Computed values

Q: What does r2SCAN+rVV10 give for AgAlTe₂ (P4̄m2, no. 115)?
A: The electron effective mass for density of states calculations is 0.15 m_0, the m*e along the lightest axis is 0.14 m_0, the electron effective mass in the heaviest direction is 0.21 m_0, the splitting between the lowest and next conduction bands at the conduction band minimum is 0.88 eV, the hole density-of-states effective mass is 1.42 m_0 and the hole effective mass in the lightest direction is 0.55 m_0.

Task: estimate the PET-OMat-S+D3(BJ) (machine-learned potential) result for a 2D sheet of 1T-SnSSe (2-layer stack).
Answer: cleaving energy 0.36 J/m²

Task: estimate the r2SCAN+D4 result for Na₂AgIn₃S₆ (C2/m, no. 12).
Answer: E_form -0.99 eV/atom

Task: estimate the r2SCAN+rVV10 result for Si7PH7 (P1).
Answer: cell volume per atom 15.1 Å3/atom

Task: estimate the PET-MAD-S 1.6 (machine-learned potential) result for cubic Mg₂Sn (biaxial ε∥ = -1.5%, (001) plane) (remark: without LO-TO splitting).
Answer: highest Γ-point phonon frequency 234 cm-1
In the lab, unstrained Mg2Sn (antifluorite, Fm-3m) shows a highest zone-centre phonon of 221 cm⁻¹ (ceramic, 300 K, Raman spectroscopy).

Task: estimate the HSE06 result for Rb₂Sn₂O₃ (R3̄m, no. 166).
Answer: computed smallest valence-to-conduction band separation at the same k-point 1.66 eV

Task: estimate the PBEsol result for NaZnP (F4̄3m, no. 216).
Answer: cell volume per atom 18.5 Å3/atom

Q: What does a learned potential, quasi-harmonic to first order, on a structure that the potential relaxed and DFT didn't give for Hf2Zr3Ir3N (P63/mcm)?
A: The mean linear thermal expansivity at 300 K calculated with a machine-learned force field (MLFF) is 7.8 ppm/K, the mean linear thermal expansion coefficient from 300 to 1000 K predicted by a machine-learning potential is 8.2 ppm/K, the thermodynamic Grüneisen parameter at 300 K computed with a machine-learned interatomic potential is 2.05, the αV KT (300 K, ML potential) is 4.67 MPa/K, the linear thermal expansion coefficient along the a axis at 300 K from a machine-learning potential is 6.3 ppm/K and the αb (300 K, MLIP) is 6.3 ppm/K.

Q: What does r2SCAN give for MnB4O7 (F-43m)?
A: The highest magnetic moment on any atom is 4.11 μB and the net magnetization is 0.00 T.

Q: What does r2SCAN give for Rh3In2Pb (P6/mmm)?
A: The cell volume per atom is 20.0 Å3/atom.

Q: What does HSE06 give for CsClF (I4/mmm)?
A: The cell volume per atom is 29.7 Å3/atom.

Q: What does isotropic Eliashberg theory in PBEsol give for Ag2TlSb (P-6m2)?
A: The superconducting transition temperature from isotropic Eliashberg theory is 0.8 K.